First-principles data

With HSE06, we obtain for In$_3$GaN$_4$ (P-43m) a calculated E$_{gap}$ of 0.96 eV.
Calculations on electrons in KB21H18 (C2) with HSE06 with spin–orbit coupling yield a peak relaxation-time-normalized power factor at 300 K of 7.6 ×10¹⁰ W/(m K² s), a peak relaxation-time-normalized power factor at 600 K of 5.9 ×10¹⁰ W/(m K² s) and a peak relaxation-time-normalized power factor at 900 K of 5.1 ×10¹⁰ W/(m K² s).
With r²SCAN+rVV10, we obtain for Imm2 Cu2GeTe3(010) on P31c Ge3N4(10-10) (remark: this method failed a lab check: work of separation) an interface separation energy of 1.41 J/m^2.
With r2SCAN, we obtain for Sc$_8$Cu$_2$In (C2/m) a (ρλ)_max (worst transport axis) of 52.9 ×10⁻¹⁶ Ω m² and a transport spin polarization P$_t$ of 7 %.
With r2SCAN, we obtain for Ti4WC5 (R-3m) a volume-specific absorption cross-section σ$_{abs}$/V of a small sphere in H₂O (400–700 nm) of 10 μm²/μm³ and a volume-specific absorption cross-section σ$_{abs}$/V of a small sphere in H₂O (700–1350 nm) of 7.5 μm²/μm³.
Calculations on MgBeSn2As4 (I-4) with PBEsol yield an elastic modulus C$_{13}$ of 44.93 GPa, an elastic modulus C$_{33}$ of 91.62 GPa, an elastic modulus C$_{44}$ of 38.18 GPa, a Poisson's ratio ν$_H$ in the Hill approximation of 0.285, a v$_L$ (polycrystal) of 4.496 km/s and a polycrystalline transverse sound velocity of 2.465 km/s.
With r²SCAN+rVV10, we obtain for SrAg$_2$NpBr$_8$ (P-1) a net magnetic moment μ of 0.25 Bohr magnetons per atom.
Calculations on MgCuAl (Imma) (at a pressure of 5 GPa) with PET-OMAD-S (machine-learned potential) yield a lowest optical phonon frequency at Γ (imaginary shown as negative) of 83.70 cm^-1.
Calculations on ZrZnSb$_2$ (P4/mmm) with r2SCAN yield a density of states at the Fermi level with spin-orbit coupling of 0.31 per eV per atom.
Calculations on Ni$_2$IrSb (P4/mmm) with r2SCAN yield a reflectivity (450 nm) of 57 %, a reflectivity (550 nm) of 63 %, a reflectivity (633 nm) of 62 % and a reflectivity (650 nm) of 62 %.
Calculations on non-crystalline W$_3$Si$_2$ with r2SCAN (remark: a learned potential made the glass) yield a mass density of 13.6 g/cm^3.
With r²SCAN+D3, we obtain for hexagonal LiIO$_3$ an optical dielectric constant of 3.55. When LiIO3 (P63) is measured, the electronic permittivity is 3.61 (in the basal plane, measured optical dielectric tensor).
Calculations on SrCa2AsN (P4/mmm) with r2SCAN yield an E above hull of 32 meV atom⁻¹, an atomization energy per atom of 3.92 eV/atom and a ρ of 3.71 g/cm^3.
Calculations on Ba$_3$Mn$_2$O$_8$ (R-3m) with r2SCAN yield a largest local moment of 1.44 μ_B, a net magnetization of 0.00 T and a magnetic energy difference ΔE = E$_{other}$ − E$_{FM}$ (lowest-energy other order) of -3 meV per magnetic atom.
With r2SCAN, we obtain for ThRhH$_6$ (R-3m) a 1s-projected electron count per H site in the occupied bands of 1.1 and an occupied H 1s band centre relative to E$_F$ of -6.02 eV.
Calculations on CeHf$_7$O$_{16}$ (P-1) with r2SCAN yield an electron Fröhlich coupling constant of 16.5 and an effective longitudinal optical phonon frequency of 77 meV.